Entropy at 300 K, by material and method

ε-ZrH2 (I4/mmm)
- calculated, PBEsol: 33.84 J/(K mol ZrH2)
- calculated, PET-OMAD-S (machine-learned potential): 35.16 J/(K mol ZrH2)
- calculated, r2SCAN: 33.72 J/(K mol ZrH2)
- calculated, PBE: 34.77 J/(K mol ZrH2)
- lab: 35.01 J/(mol K) (standard entropy, 298.15 K, evaluated compilation)
- lab: 35 J/(mol K) (standard entropy, single crystal, 298 K)

rock-salt SrO (Fm-3m)
- calculated, r2SCAN: 54 J/(K mol SrO)
- calculated, PBEsol: 54.84 J/(K mol SrO)
- calculated, PET-OMAD-S (machine-learned potential): 56.62 J/(K mol SrO)
- calculated, PBE: 56.88 J/(K mol SrO)
- calculated, LDA: 53.06 J/(K mol SrO)
- lab: 54.4 J/(mol K) (standard entropy, 298 K)
- lab: 55.5 J/(mol K) (standard entropy, cubic, 298 K)
- lab: 54.9 J/(mol K) (standard entropy, 298 K)

Lu (P63/mmc)
- calculated, PET-OMAD-S (machine-learned potential): 49.26 J/(K mol Lu)
- calculated, PBEsol: 50.01 J/(K mol Lu)
- lab: 50.96 J/(mol K) (standard entropy, hcp, 298.15 K)
- lab: 12.19 cal/(mol K) (standard entropy, 298.15 K, heat-capacity calorimetry)
- lab: 50.97 J/(mol K) (standard entropy, hcp, 298 K)
- lab: 51.4 J/(mol K) (standard entropy, hcp (A3), 298 K)

chalcopyrite CdSiAs2 (I-42d)
- calculated, r2SCAN: 132.6 J/(K mol CdSiAs2)
- calculated, PBEsol: 135.7 J/(K mol CdSiAs2)
- calculated, PET-OMAD-S (machine-learned potential): 135.8 J/(K mol CdSiAs2)
- lab: 150.8 J/(mol K) (standard entropy)